At the r2SCAN+rVV10 level, Ba3SrTe4 (Cmmm) shows a vibrational entropy (50 K) of 76.8 J/(mol K), a vibrational entropy (100 K) of 183.2 J/(mol K), a vibrational entropy (200 K) of 312.0 J/(mol K), a vibrational entropy (298 K) of 389.6 J/(mol K), a vibrational entropy (600 K) of 528.0 J/(mol K) and a vibrational entropy (1000 K) of 629.6 J/(mol K).
In the lab, InSb (F-43m) shows a standard entropy of 86.2 J/(mol K) (298.15 K, evaluated compilation). At the r2SCAN+rVV10 level, InSb-IV (Cmcm) shows a vibrational entropy (50 K) of 21.8 J/(mol K), a vibrational entropy (100 K) of 48.0 J/(mol K), a vibrational entropy (200 K) of 80.0 J/(mol K), a vibrational entropy (298 K) of 99.4 J/(mol K), a vibrational entropy (600 K) of 134.0 J/(mol K) and a vibrational entropy (1000 K) of 159.4 J/(mol K).
According to r2SCAN, Aurivillius-phase W2Bi2O9 (Pbcn, No. 60) has a vibrational entropy (50 K) of 30 J/(mol K), a vibrational entropy (100 K) of 90 J/(mol K), a vibrational entropy (200 K) of 202 J/(mol K), a vibrational entropy (298 K) of 292 J/(mol K), a vibrational entropy (600 K) of 486 J/(mol K) and a vibrational entropy (1000 K) of 644 J/(mol K).
At the r2SCAN+rVV10 level, the Sr-Cu compound SrCu (P63/mmc, No. 194) shows a vibrational entropy (50 K) of 13.2 J/(mol K), a vibrational entropy (100 K) of 36.0 J/(mol K), a vibrational entropy (200 K) of 66.8 J/(mol K), a vibrational entropy (298 K) of 86.0 J/(mol K), a vibrational entropy (600 K) of 120.4 J/(mol K) and a vibrational entropy (1000 K) of 145.8 J/(mol K).
At the r2SCAN level, SnP2N4 (Cmm2, No. 35) shows a vibrational entropy (50 K) of 6.3 J/(mol K), a vibrational entropy (100 K) of 24.5 J/(mol K), a vibrational entropy (200 K) of 62.3 J/(mol K), a vibrational entropy (298 K) of 98.0 J/(mol K), a vibrational entropy (600 K) of 186.2 J/(mol K) and a vibrational entropy (1000 K) of 266.0 J/(mol K).
At the r2SCAN+U level, alpha-sodium manganese dioxide (NaMnO2) shows a vibrational entropy (50 K) of 2.4 J/(mol K), a vibrational entropy (100 K) of 14.8 J/(mol K), a vibrational entropy (200 K) of 47.2 J/(mol K), a vibrational entropy (298 K) of 75.6 J/(mol K), a vibrational entropy (600 K) of 136.8 J/(mol K) and a vibrational entropy (1000 K) of 185.6 J/(mol K).
According to r2SCAN+rVV10, SrSn2As2 (strontium tin arsenide) (R-3m, No. 166) has a vibrational entropy (50 K) of 30.0 J/(mol K), a vibrational entropy (100 K) of 83.5 J/(mol K), a vibrational entropy (200 K) of 159.0 J/(mol K), a vibrational entropy (298 K) of 206.5 J/(mol K), a vibrational entropy (600 K) of 292.0 J/(mol K) and a vibrational entropy (1000 K) of 355.5 J/(mol K).
At the r2SCAN level, Mg2C (Fm-3m) shows a vibrational entropy (50 K) of 1.5 J/(mol K), a vibrational entropy (100 K) of 9.0 J/(mol K), a vibrational entropy (200 K) of 31.2 J/(mol K), a vibrational entropy (298 K) of 52.2 J/(mol K), a vibrational entropy (600 K) of 98.1 J/(mol K) and a vibrational entropy (1000 K) of 135.0 J/(mol K).
According to r2SCAN+rVV10, AgInSnTe4 (I-4) has a vibrational entropy (50 K) of 72.1 J/(mol K), a vibrational entropy (100 K) of 154.7 J/(mol K), a vibrational entropy (200 K) of 262.5 J/(mol K), a vibrational entropy (298 K) of 329.0 J/(mol K), a vibrational entropy (600 K) of 449.4 J/(mol K) and a vibrational entropy (1000 K) of 538.3 J/(mol K).
According to r2SCAN, Tb2CuS2O14Te2 (P-1, No. 2) has a vibrational entropy (50 K) of 36 J/(mol K), a vibrational entropy (100 K) of 122 J/(mol K), a vibrational entropy (200 K) of 288 J/(mol K), a vibrational entropy (298 K) of 422 J/(mol K), a vibrational entropy (600 K) of 716 J/(mol K) and a vibrational entropy (1000 K) of 964 J/(mol K).
According to r2SCAN, AlCaSiH (P3m1, No. 156) has a vibrational entropy (50 K) of 5.2 J/(mol K), a vibrational entropy (100 K) of 22.4 J/(mol K), a vibrational entropy (200 K) of 56.4 J/(mol K), a vibrational entropy (298 K) of 82.8 J/(mol K), a vibrational entropy (600 K) of 139.6 J/(mol K) and a vibrational entropy (1000 K) of 186.8 J/(mol K).
According to r2SCAN, KPO2NH (R-3, No. 148) has a vibrational entropy (50 K) of 9.6 J/(mol K), a vibrational entropy (100 K) of 31.2 J/(mol K), a vibrational entropy (200 K) of 70.8 J/(mol K), a vibrational entropy (298 K) of 102.0 J/(mol K), a vibrational entropy (600 K) of 175.2 J/(mol K) and a vibrational entropy (1000 K) of 240.0 J/(mol K).
According to r2SCAN, LiH3As2O7 (C2/m, No. 12) has a vibrational entropy (50 K) of 13 J/(mol K), a vibrational entropy (100 K) of 43 J/(mol K), a vibrational entropy (200 K) of 113 J/(mol K), a vibrational entropy (298 K) of 179 J/(mol K), a vibrational entropy (600 K) of 339 J/(mol K) and a vibrational entropy (1000 K) of 480 J/(mol K).
According to r2SCAN, Au2InGa2 (P63/mmc) has a vibrational entropy (50 K) of 38.0 J/(mol K), a vibrational entropy (100 K) of 95.0 J/(mol K), a vibrational entropy (200 K) of 171.0 J/(mol K), a vibrational entropy (298 K) of 219.0 J/(mol K), a vibrational entropy (600 K) of 305.0 J/(mol K) and a vibrational entropy (1000 K) of 368.5 J/(mol K).
At the r2SCAN+rVV10 level, ordered Rb1.5K0.5S (P-4m2, No. 115) shows a vibrational entropy (50 K) of 24.6 J/(mol K), a vibrational entropy (100 K) of 59.4 J/(mol K), a vibrational entropy (200 K) of 105.6 J/(mol K), a vibrational entropy (298 K) of 134.4 J/(mol K), a vibrational entropy (600 K) of 186.0 J/(mol K) and a vibrational entropy (1000 K) of 224.1 J/(mol K).
At the r2SCAN level, KSbO3-type Ir3La3O11 shows a vibrational entropy (50 K) of 29 J/(mol K), a vibrational entropy (100 K) of 97 J/(mol K), a vibrational entropy (200 K) of 238 J/(mol K), a vibrational entropy (298 K) of 357 J/(mol K), a vibrational entropy (600 K) of 617 J/(mol K) and a vibrational entropy (1000 K) of 824 J/(mol K).
At the r2SCAN level, gadolinium oxytelluride (Gd2O2Te) (I4/mmm, No. 139) shows a vibrational entropy (50 K) of 21.0 J/(mol K), a vibrational entropy (100 K) of 57.0 J/(mol K), a vibrational entropy (200 K) of 113.0 J/(mol K), a vibrational entropy (298 K) of 153.5 J/(mol K), a vibrational entropy (600 K) of 234.5 J/(mol K) and a vibrational entropy (1000 K) of 296.5 J/(mol K).
At the r2SCAN level, the Co-Ir compound Co3Ir2 (C2/m, No. 12) shows a vibrational entropy (50 K) of 13.5 J/(mol K), a vibrational entropy (100 K) of 53.5 J/(mol K), a vibrational entropy (200 K) of 121.5 J/(mol K), a vibrational entropy (298 K) of 167.5 J/(mol K), a vibrational entropy (600 K) of 252.5 J/(mol K) and a vibrational entropy (1000 K) of 315.5 J/(mol K).
At the r2SCAN+rVV10 level, H3O9NdS2 (P21/c, No. 14) shows a vibrational entropy (50 K) of 16 J/(mol K), a vibrational entropy (100 K) of 63 J/(mol K), a vibrational entropy (200 K) of 156 J/(mol K), a vibrational entropy (298 K) of 232 J/(mol K), a vibrational entropy (600 K) of 411 J/(mol K) and a vibrational entropy (1000 K) of 570 J/(mol K).
At the r2SCAN+rVV10 level, Sr3EuCl8 (I4/mmm) shows a vibrational entropy (50 K) of 55 J/(mol K), a vibrational entropy (100 K) of 169 J/(mol K), a vibrational entropy (200 K) of 342 J/(mol K), a vibrational entropy (298 K) of 454 J/(mol K), a vibrational entropy (600 K) of 659 J/(mol K) and a vibrational entropy (1000 K) of 811 J/(mol K).
At the r2SCAN+rVV10 level, CuC6H8O4·2H2O (P-1, No. 2) shows a vibrational entropy (50 K) of 25 J/(mol K), a vibrational entropy (100 K) of 72 J/(mol K), a vibrational entropy (200 K) of 170 J/(mol K), a vibrational entropy (298 K) of 252 J/(mol K), a vibrational entropy (600 K) of 470 J/(mol K) and a vibrational entropy (1000 K) of 692 J/(mol K).
At the r2SCAN level, Ca2BiNbO6 (calcium bismuth niobium oxide) (Cmc21, No. 36) shows a vibrational entropy (50 K) of 23 J/(mol K), a vibrational entropy (100 K) of 70 J/(mol K), a vibrational entropy (200 K) of 162 J/(mol K), a vibrational entropy (298 K) of 236 J/(mol K), a vibrational entropy (600 K) of 390 J/(mol K) and a vibrational entropy (1000 K) of 512 J/(mol K).
According to r2SCAN+U, La2CoCrO6 (lanthanum cobalt chromium oxide) (R-3, No. 148) has a vibrational entropy (50 K) of 12 J/(mol K), a vibrational entropy (100 K) of 49 J/(mol K), a vibrational entropy (200 K) of 131 J/(mol K), a vibrational entropy (298 K) of 202 J/(mol K), a vibrational entropy (600 K) of 354 J/(mol K) and a vibrational entropy (1000 K) of 476 J/(mol K).
At the r2SCAN level, Ca2YAgS4 (calcium yttrium silver sulfide) (P2/m, No. 10) shows a vibrational entropy (50 K) of 39.2 J/(mol K), a vibrational entropy (100 K) of 98.4 J/(mol K), a vibrational entropy (200 K) of 201.6 J/(mol K), a vibrational entropy (298 K) of 273.6 J/(mol K), a vibrational entropy (600 K) of 408.0 J/(mol K) and a vibrational entropy (1000 K) of 508.8 J/(mol K).